Computed values

With DFT (PBEsol), we obtain for Al1 In3 Sb4 (No. 221) a mean atomic volume of 26.5 Å³ per atom. Calculations on Al1 Be2 Nb2 (No. 43) with isotropic Eliashberg theory in PBEsol yield a superconducting transition temperature from isotropic Eliashberg theory of 0.6 K. With GW (G0W0@PBE), we obtain for rock-salt CaSe (Fm-3m) a calculated band gap of 3.58 eV. As measured, it has a band gap of 3.85 eV (NaCl type, single crystal, 2 K, indirect, X conduction band to Γ valence band). With r2SCAN meta-GGA, we obtain for titanium (No. 225) a density of states within about 0.4 eV of the Fermi energy of 1.556 states/eV per atom, an intraband plasma frequency ω_p (isotropic average) of 5.650 eV and an orientation-averaged ρλ product of 5.930 10⁻¹⁶ Ω m². Experiment gives Ti (P63/mmc) a plasma energy of 2.52 eV (Drude fit by eye to infrared optical constants). With r²SCAN+rVV10, we obtain for Rb2HgBr2F2 (I4/mmm) a total magnetic moment per atom of 0.00 μB per atom. With DFT (PBEsol), we obtain for fluorite-type PtGa₂ a crystallographic density D_x of 10.72 g cm⁻³, a mean distance to the closest neighbouring atom of 2.563 Å, a lattice parameter a of 5.919 Å and a ⟨d⟩ from the Ga site to its 4 NNs of 2.563 Å. In experiments on it, a = 5.92 Å (fluorite, 298 K). Calculations on Bi1 Lu1 O2 Se1 (No. 11) with HSE06+D3 yield a calculated smallest direct gap of 3.31 eV and a crystallographic density D_x of 9.13 g cm⁻³. With r2SCAN meta-GGA, we obtain for B7 P1 Ru8 (No. 5) a crystallographic density D_x of 9.04 g cm⁻³, an atomization energy per atom of 6.42 eV/atom and an electronic density of states at the Fermi level N(E_F) of 0.299 per eV per atom. Calculations on Li1 Sc4 Se5 (No. 87) with r²SCAN+rVV10, for the best-conducting or the mean polarisation yield a first plasmon energy E_p (best-conducting or mean polarisation) of 1.96 eV. With r²SCAN+rVV10, we obtain for a freestanding sheet of iron dibromide (two layers, parallel, Br over a deeper Br) a density of states within about 0.2 eV of the Fermi energy of 0.837 states/eV per atom, a spin polarisation in the vicinity of the Fermi level of -100 %, a maximum local spin moment of 3.579 μ_B and an adhesion energy between the two layers of 0.209 J m⁻². With DFT (PBEsol), we obtain for Hf1 N3 Nb2 (No. 139) a crystallographic density D_x of 10.38 g cm⁻³, a mean distance to the closest neighbouring atom of 2.172 Å, a lattice parameter a of 3.120 Å, a unit cell dimension c of 13.36 Å and a ⟨d⟩ from the Nb site to its 6 NNs of 2.227 Å. With DFT (PBE), we obtain for tetragonal chromium monoboride a total magnetic moment per atom of 0.00 μB per atom. Calculations on TaOs (P4/mmm) with r2SCAN meta-GGA yield a crystallographic density D_x of 19.27 g cm⁻³, an atomization energy per atom of 8.34 eV/atom and an electronic density of states at the Fermi level N(E_F) of 0.80 per eV per atom. Calculations on the (3 1 0) face of CsCl-type CoBe (no spin) with DFT (PBE) yield a vacuum work function of 4.49 eV. Calculations on Ca1 In2 (No. 194) with r²SCAN+rVV10 yield a crystallographic density D_x of 5.62 g cm⁻³, an energy relative to the most stable decomposition products of -116 meV atom⁻¹, an atomization energy per atom of 3.10 eV/atom and an electronic density of states at the Fermi level N(E_F) of 0.12 per eV per atom. With r²SCAN, we obtain for GaSb containing 10^18.1 Ge atoms/cm³, grown at 520 °C and anion richness 0 (0 = anion-poor, 1 = anion-rich) (remark: in holes, at the solubility limit) a log₁₀ of the upper limit on doping in cm⁻³ of 20.61. Calculations on defect chalcopyrite mercury indium selenide with HSE06@PBE yield a calculated E_g (direct) of 1.307 eV. As measured, it has a band gap of 1.58 eV (experimental column of Table 2). Calculations on C15 ZrV2 (Fd-3m) with DFT (PBE) yield a Hill-averaged Poisson ratio of 0.469, a longitudinal sound velocity v_l (polycrystalline) of 4.839 km s⁻¹, a shear sound speed (polycrystalline) of 1.163 km s⁻¹ and an elastic Debye temperature θ_D of 155.1 K. When it is measured, the Debye temperature is 230 K (from the room-temperature elastic constants, on a polycrystal). Calculations on Al1 Ga3 P4 (No. 121) with DFT (PBEsol) (remark: without LO-TO splitting) yield a highest-frequency Γ mode without LO–TO splitting of 439 1/cm. Calculations on Ir2Pd (I4/mmm) (-4.5% uniaxial strain along [001], other dimensions held) with PET-MAD-S 1.6 (machine-learned potential) yield a lowest q = 0 optical phonon frequency ν_opt (minus sign if imaginary) of 139.3 1/cm. Calculations on Cl2 N1 Sc2 (No. 164) with rev-vdW-DF2 yield a crystallographic density D_x of 3.41 g cm⁻³, an energy relative to the most stable decomposition products of -47 meV atom⁻¹ and an electronic density of states at the Fermi level N(E_F) of 0.30 per eV per atom. Calculations on Bi6 Pr1 Te1 (No. 129) with r2SCAN meta-GGA yield a crystallographic density D_x of 9.39 g cm⁻³, an energy relative to the most stable decomposition products of 72 meV atom⁻¹ and an electronic density of states at the Fermi level N(E_F) of 0.50 per eV per atom. With DFT-LDA, we obtain for Hg1 In1 Na1 Sr1 (No. 129) (1 + 1 superlattice) a calculated band gap of 0.00 eV. With r²SCAN+rVV10, we obtain for Br1 H4 I3 (No. 146) a total magnetic moment per atom of 0.00 μB per atom.